Experiment gives CuMoO4 (P-1, 36 atoms per cell, diffraction) a volume of the conventional unit cell of 456.5 Å³.
Experiment gives InAsF6 (R-3, hexagonal axes, 24 atoms per cell, single crystal, 200 K, single-crystal X-ray diffraction) a volume of the conventional unit cell of 377.6 Å³.